DFT results

crystal  symmetry  system  theory  remark  result  experimental value
Cu3Au-type Ir$_{3}$Nb  -  -  PBEsol  -  mean linear thermal expansion coefficient at 300 K 5.926 10⁻⁶/K; mean Grüneisen parameter at 300 K 2.282; heat capacity at constant pressure at 300 K 97.00 J/(mol K); entropy at 298.15 K 131.48 J/(mol K)  -
ordered K$_{2}$Se$_{0.25}$S$_{0.75}$  Pm-3m  -  PBEsol  -  mean linear thermal expansion coefficient at 300 K 26.12 10⁻⁶/K; mean Grüneisen parameter at 300 K 1.307; heat capacity at constant pressure at 300 K 74.76 J/(mol K); entropy at 298.15 K 121.17 J/(mol K); mean electronic relative permittivity 3.216; long-wavelength refractive index (mean over directions) 1.794  -
AlB2-type HfB$_{2}$  -  -  PET-OMAD-S (machine-learned potential)  -  mean linear thermal expansion coefficient at 300 K 4.858 10⁻⁶/K; mean Grüneisen parameter at 300 K 1.147; heat capacity at constant pressure at 300 K 50.55 J/(mol K); entropy at 298.15 K 45.63 J/(mol K)  linear thermal expansion coefficient = 6.3 10⁻⁶/K (hexagonal), heat capacity = 11.89 cal/(mol K) (293 K), standard entropy = 10.2 cal/(mol K) (298 K)
rock-salt NaCl  Fm-3m  -  PBE  -  mean linear thermal expansion coefficient at 300 K 41.37 10⁻⁶/K; mean Grüneisen parameter at 300 K 1.710; heat capacity at constant pressure at 300 K 51.10 J/(mol K); entropy at 298.15 K 74.30 J/(mol K)  linear thermal expansion coefficient = 40 10⁻⁶/K (halite, 273 to 373 K), Grüneisen parameter = 1.57 (high-temperature limit, thermal expansion data), heat capacity = 50.51 J/(mol K) (298 K), standard entropy = 72.1 J/(mol K) (halite, 298.15 K)
B1 CsBr  -  -  PBEsol  -  mean linear thermal expansion coefficient at 300 K 37.92 10⁻⁶/K; mean Grüneisen parameter at 300 K 1.615; heat capacity at constant pressure at 300 K 52.26 J/(mol K); entropy at 298.15 K 117.00 J/(mol K)  CsBr (CsCl structure, Pm-3m): Grüneisen parameter = 2 (high-temperature limit), heat capacity = 51.8 J/(mol K) (300 K); CsBr (Pm-3m): standard entropy = 113.1 J/(mol K) (298.15 K, evaluated compilation); CsBr (cubic, Pm-3m): linear thermal expansion coefficient = 47 10⁻⁶/K (273 K)
NaCl-type RbH  -  -  PET-OMAD-S (machine-learned potential)  doubtful  mean linear thermal expansion coefficient at 300 K 31.42 10⁻⁶/K; mean Grüneisen parameter at 300 K 1.056; heat capacity at constant pressure at 300 K 39.92 J/(mol K); entropy at 298.15 K 64.90 J/(mol K)  -
InTe  Fm-3m  at 6 GPa  PBEsol  -  mean linear thermal expansion coefficient at 300 K 11.23 10⁻⁶/K; mean Grüneisen parameter at 300 K 1.678; heat capacity at constant pressure at 300 K 50.24 J/(mol K); entropy at 298.15 K 91.22 J/(mol K)  InTe (I4/mcm) at ambient pressure: heat capacity = 50.68 J/(mol K) (298.15 K, adiabatic calorimetry), standard entropy = 102 J/(mol K) (298.15 K, adiabatic calorimetry)
ordered Sr$_{0.75}$Ca$_{0.25}$  Pm-3m  -  PBEsol  -  mean linear thermal expansion coefficient at 300 K 21.24 10⁻⁶/K; mean Grüneisen parameter at 300 K 0.990; heat capacity at constant pressure at 300 K 25.97 J/(mol K); entropy at 298.15 K 51.38 J/(mol K)  -